## Y4CNS2 [P2/m]
LAK results
formation energy: -1.81 eV/atom

## AgCN4H4 [P-1]
r²SCAN+rVV10 and r²SCAN results
electron–LO-phonon coupling constant αe: 4.58
Eb (electron polaron): 114 meV
hole Fröhlich coupling constant: 4.94
hole polaron stabilization energy: 126 meV
average LO phonon energy: 24 meV

## AgC6F5 [Cmcm], O on F's site, site 8g at 0.24 0.4 0.25
r²SCAN+rVV10 with HSE06 band edges results
no. of unpaired electrons for defect charge 0: 1
no. of unpaired electrons for defect charge -1: 0.00

## Ta4Rh3Pd9 [P-6m2]
r2SCAN meta-GGA results
imaginary part of the dielectric constant due to interband transitions at 0.5 eV: 19
imaginary part of the dielectric constant due to interband transitions at 0.75 eV: 19
imaginary part of the dielectric constant due to interband transitions at 1 eV: 26
imaginary part of the dielectric constant due to interband transitions at 1.25 eV: 30
imaginary part of the dielectric constant due to interband transitions at 1.5 eV: 32
imaginary part of the dielectric constant due to interband transitions at 2 eV: 36

## Sr3BiAs [Pmmn], electrons
HSE06 + SOC results
highest power factor normalised by the relaxation time at 300 K: 13 ×10¹⁰ W/(m K² s)
highest power factor normalised by the relaxation time at 600 K: 34 ×10¹⁰ W/(m K² s)
highest power factor normalised by the relaxation time at 900 K: 51 ×10¹⁰ W/(m K² s)

## CuSeO3 [P-1], on the lattice of AgSeO3
r²SCAN+D3(BJ) results
remark: doubtful: it relaxed to a cell whose proportions differ from the given one's by over 8%
max. atomic spin moment ms: 0.658 μ_B
measured: unstrained CuSeO3 (monoclinic, P21/c): ordered moment = 0.46 μB (for Cu, 1.5 K, neutron diffraction)

## CdZnSeS [P3m1]
r2SCAN meta-GGA results
mean atomic volume: 24.0 Å3/atom

## CoNi2Al2, (10-11) thin film, around 9 Å in thickness, indices relative to the ordered structure's axes, outermost Al exchanged for Si
HSE12s results
remark: doubtful
workfunction: 4.36 eV

## HfB2O5 [P21/c]
r2SCAN meta-GGA results
F_vib(50 K): 112 meV/atom
F_vib(100 K): 111 meV/atom
F_vib(200 K): 107 meV/atom
F_vib(298 K): 98 meV/atom
F_vib(600 K): 44 meV/atom
F_vib(1000 K): -76 meV/atom

## Ca2InGa2GeSi2O12F [P21/m]
r2SCAN meta-GGA results
formation energy: -2.66 eV/atom

## C28H28N2NiO2S4 [P-1]
r²SCAN+rVV10 results
Ni quadrupolar coupling magnitude: 10.3 MHz
highest Ni NQR frequency: 5.33 MHz
EFG tensor eigenvalue Vzz for O: 16.0 ×10²¹ V/m²
O-site field-gradient asymmetry parameter: 0.43
O quadrupolar coupling magnitude: 9.89 MHz
highest O NQR frequency: 2.87 MHz

## C5H4NO3PSn [P21/c]
r²SCAN+rVV10 results
stiffness matrix element C44: 10.0 GPa
stiffness matrix element C55: 15.8 GPa
stiffness matrix element C66: 6.1 GPa
stiffness matrix element C15: -2.3 GPa
stiffness matrix element C25: 3.1 GPa
stiffness matrix element C35: -7.1 GPa

## Li3Ti3Ir3Sn2Si [Imm2]
r²SCAN+D3(BJ)-ATM results
maximum phonon frequency at Γ (simulation cell): 473.4 cm^-1
enthalpy of mixing ΔH_mix from the F-43m end members LiTiIrSn and LiTiIrSi: 7.312 meV/atom

## Ta5B6 [Cmmm], dilute O at the B position (OB)
r2SCAN meta-GGA results
remark: with a chemical potential of -0.49 eV for the replaced atom
heat of solution ΔH_sol from the pure element: -0.41 eV

## largely disordered AuCa/a-Al2O3 gate stack, interfacial oxygen 2 nm⁻²
r2SCAN meta-GGA results
remark: a learned potential made the glass; this method failed its lab check
effective work function: 3.493 eV

## Rb2NpCl6 [Fm-3m]
r²SCAN+rVV10 results
stiffness matrix element C11: 24.5 GPa
stiffness matrix element C12: 13.0 GPa
stiffness matrix element C44: 10.0 GPa

## NbNiCu2 [P4mm]
MACE-MPA-0 (machine-learned potential) results
remark: doubtful: it relaxed to a cell whose proportions differ from the given one's by over 8%; without LO-TO splitting
maximum zone-center phonon frequency (no LO-TO splitting): 226 cm^-1

## K2PdICl3 [Amm2]
r²SCAN+rVV10 results
hole effective mass along the a axis: 0.51 m₀
m*h,∥c: 39 m₀

## ScW2 [Fd-3m]
r2SCAN meta-GGA results
imaginary part of the dielectric constant due to interband transitions at 0.5 eV: 99
imaginary part of the dielectric constant due to interband transitions at 0.75 eV: 56
imaginary part of the dielectric constant due to interband transitions at 1 eV: 35
imaginary part of the dielectric constant due to interband transitions at 1.25 eV: 25
imaginary part of the dielectric constant due to interband transitions at 1.5 eV: 20
imaginary part of the dielectric constant due to interband transitions at 2 eV: 31

## Sc4SnBiO [Cmcm]
r2SCAN meta-GGA results
Sc 3d partial density of states at the Fermi level per eV per Sc atom: 0.89
Sn 5s partial density of states at the Fermi level per eV per Sn atom: 0.003
Sn 5p partial density of states at the Fermi level per eV per Sn atom: 0.10
Bi 6s partial density of states at the Fermi level per eV per Bi atom: 0.004
Bi 6p partial density of states at the Fermi level per eV per Bi atom: 0.065
O 2p partial density of states at the Fermi level per eV per O atom: 0.033

## Sc3Ni6Ga2 [Im-3m]
r2SCAN meta-GGA results
EFG tensor eigenvalue Vzz for Sc: 0.93 ×10²¹ V/m²
Sc-site field-gradient asymmetry parameter: 0.00
Sc quadrupolar coupling magnitude: 4.96 MHz
highest Sc NQR frequency: 1.06 MHz
EFG tensor eigenvalue Vzz for Ni: -2.86 ×10²¹ V/m²
Ni-site field-gradient asymmetry parameter: 0.16

## Cs2CuVCl6 [P-3m1]
r²SCAN+U+rVV10 shifted to the HSE06 gap results
calculated optical absorption onset relative to Eg: 0.07 eV
photon energy hν at the 10 per micron onset of direct absorption: 2.64 eV
α_direct at λ = 589 nm: 2.7 per μm
η_max of an ideal 0.5 μm thick solar cell (direct transitions only): 17.6 %

## BaCaV2O7 [Pnma]
r2SCAN meta-GGA results
formation energy: -3.03 eV/atom

## amorphous Ti80Bi20 oxide
r²SCAN+rVV10 results
remark: a learned potential made the glass
harmonic cV at 100 K: 0.193 J/(g K)
harmonic cV at 150 K: 0.299 J/(g K)
harmonic cV at 200 K: 0.382 J/(g K)
harmonic cV at 250 K: 0.444 J/(g K)
harmonic cV at 300 K: 0.489 J/(g K)
harmonic cV at 400 K: 0.547 J/(g K)

## Pb2Ti3O8 [C2/m], (31-1) surface, terminated by O over O and Ti, from the bulk band edges
HSE06 hybrid DFT results
surface electron affinity: 3.31 eV

## a-HfO2-La2O3-Al2O3 (25.7 mol% La2O3 and 13.2 mol% Al2O3, balance HfO2)
r²SCAN with HSE06's shift results
remark: a learned potential made the glass
calculated Tauc-plot optical bandgap: 5.545 eV
n (λ = 633 nm): 2.005

## Dy2O2(CN2) [P-3m1]
r2SCAN meta-GGA results
electron DOS mass mde: 0.75 m₀
effective density of states in the conduction band at 300 K: 1.6e+19 per cm³
energy difference between the first and second conduction bands: 1.18 eV
effective mass of a hole (m*h): 2.9 m₀
mh* (DOS): 7.7 m₀
valence band effective density of states Nv at 300 K: 5.3e+20 per cm³

## HfRh4Ga3 [P4/mmm]
r2SCAN meta-GGA results
ρλ along the worst axis: 23.6 ×10⁻¹⁶ Ω m²

## La4As3Se [P2/c]
r²SCAN+rVV10 results
ρλ along the worst axis: 32.2 ×10⁻¹⁶ Ω m²

## digallium pentatelluride [Cc]
r²SCAN and r²SCAN+rVV10 results
εs: 37.8

## jeppeite (K2Ti6O13) [C2/m], at 300 K
r2SCAN meta-GGA results
lattice thermal conductivity κL in the a direction: 2.7 W m⁻¹ K⁻¹
b-direction phonon thermal conductivity kph: 5.5 W m⁻¹ K⁻¹
lattice thermal conductivity along [001]: 4.1 W m⁻¹ K⁻¹
measured: thermal conductivity = 3.52 W/(m K) (ceramic, 300 K, 2.2% porosity)

## BaCu2Se2 [I4/mmm]
HSE06 + SOC results
Seebeck coefficient S (undoped, DOS scattering, 600 K): -385 uV/K
Seebeck coefficient S (undoped, DOS scattering, 900 K): -457 uV/K